Boltzmann equation in r²SCAN predicts that AgIn5S8 (space group F-43m) has a fractional contribution of intermode tunnelling to κ$_{ph}$ at room temperature from the phonon Boltzmann equation in r2SCAN of 10.92 %, a κ$_{ph}$ anisotropy ratio (max/min, 300 K, r2SCAN-BTE) of 1.00, a worst-direction phonon thermal conductivity k$_{ph}$ at room temperature (Boltzmann transport, r2SCAN) of 2.30 W/(m K), a mean relative phonon linewidth at room temperature (BTE, r2SCAN) of 3.11 % and a κ$_{l}$,avg (300 K, phonon BTE, r2SCAN) of 2.30 W/(m K). Experimentally, AgIn5S8 (alloy, Fd-3m) has a thermal conductivity of 2.6 W/(m K) (300 K, absolute steady-state method).
Boltzmann equation in r²SCAN+rVV10 predicts that Ag$_{2}$CdSiTe$_{3}$S (space group Cm) has a fractional contribution of intermode tunnelling to κ$_{ph}$ at room temperature from the phonon Boltzmann equation in r2SCAN of 18.22 %, a κ$_{ph}$ anisotropy ratio (max/min, 300 K, r2SCAN-BTE) of 1.33, a worst-direction phonon thermal conductivity k$_{ph}$ at room temperature (Boltzmann transport, r2SCAN) of 0.49 W/(m K), a mean relative phonon linewidth at room temperature (BTE, r2SCAN) of 5.98 % and a κ$_{l}$,avg (300 K, phonon BTE, r2SCAN) of 0.57 W/(m K).
Boltzmann equation in r²SCAN+rVV10 gives orthorhombic MgGeN2 (space group Pna21) a fractional contribution of intermode tunnelling to κ$_{ph}$ at room temperature from the phonon Boltzmann equation in r2SCAN of 0.40 %, a κ$_{ph}$ anisotropy ratio (max/min, 300 K, r2SCAN-BTE) of 1.09, a lowest directional κ$_{L}$ at room temperature (r2SCAN+vdW) of 63.3 W/(m K), a mean relative phonon linewidth at room temperature (BTE, r2SCAN) of 0.40 % and a κ$_{l}$,avg (300 K, phonon BTE, r2SCAN) of 66.37 W/(m K).
Boltzmann equation in r²SCAN+rVV10 predicts that Mg$_{2}$SnSiP$_{4}$ (space group I$\bar{4}$) has a fractional contribution of intermode tunnelling to κ$_{ph}$ at room temperature from the phonon Boltzmann equation in r2SCAN of 0.55 %, a κ$_{ph}$ anisotropy ratio (max/min, 300 K, r2SCAN-BTE) of 1.04, a worst-direction phonon thermal conductivity k$_{ph}$ at room temperature (Boltzmann transport, r2SCAN) of 16.03 W/(m K), a r2SCAN+vdW average phonon linewidth-to-frequency ratio at room temperature of 0.6 % and a κ$_{l}$,avg (300 K, phonon BTE, r2SCAN) of 16.42 W/(m K).
Boltzmann equation in r²SCAN gives Li4VO4F (space group Cc) a fractional contribution of intermode tunnelling to κ$_{ph}$ at room temperature from the phonon Boltzmann equation in r2SCAN of 9.00 %, a κ$_{ph}$ anisotropy ratio (max/min, 300 K, r2SCAN-BTE) of 1.28, a worst-direction phonon thermal conductivity k$_{ph}$ at room temperature (Boltzmann transport, r2SCAN) of 5.22 W/(m K), a mean relative phonon linewidth at room temperature (BTE, r2SCAN) of 2.30 % and an isotropic average of the lattice thermal conductivity at room temperature at the r2SCAN level of 6.18 W/(m K).
Boltzmann equation in r²SCAN gives yttrium vanadate (YVO$_{4}$) (space group I4$_{1}$/amd) a fractional contribution of intermode tunnelling to κ$_{ph}$ at room temperature from the phonon Boltzmann equation in r2SCAN of 5.00 %, a κ$_{ph}$ anisotropy ratio (max/min, 300 K, r2SCAN-BTE) of 1.41, a worst-direction phonon thermal conductivity k$_{ph}$ at room temperature (Boltzmann transport, r2SCAN) of 8.04 W/(m K), a r2SCAN average phonon linewidth-to-frequency ratio at room temperature of 1.9 % and a κ$_{l}$,avg (300 K, phonon BTE, r2SCAN) of 9.13 W/(m K). As measured, it has a thermal conductivity of 7 W/(m K) (single crystal, along a, undoped, approximate literature average).
Boltzmann equation in r²SCAN predicts that Zn$_{2}$TaN$_{3}$ (space group Cmc2$_{1}$) has a fractional contribution of intermode tunnelling to κ$_{ph}$ at room temperature from the phonon Boltzmann equation in r2SCAN of 0.81 %, a κ$_{ph}$ anisotropy ratio (max/min, 300 K, r2SCAN-BTE) of 1.17, a worst-direction phonon thermal conductivity k$_{ph}$ at room temperature (Boltzmann transport, r2SCAN) of 21.52 W/(m K), a mean relative phonon linewidth at room temperature (BTE, r2SCAN) of 0.82 % and an isotropic average of the lattice thermal conductivity at room temperature at the r2SCAN level of 22.89 W/(m K).